Task: estimate the DFT (r2SCAN) result for orthorhombic Al3 Ta2 Zn3 (space group Pmmm).
Answer: cell volume per atom 15 Å3/atom

In the lab, Br10 O1 Ta2 Te4 (P-1) shows a volume of 31.20 Å³/atom (diffraction).
Q: What does r²SCAN+rVV10 give for triclinic Br10 O1 Ta2 Te4 (space group P-1)?
A: The cell volume per atom is 31 Å3/atom.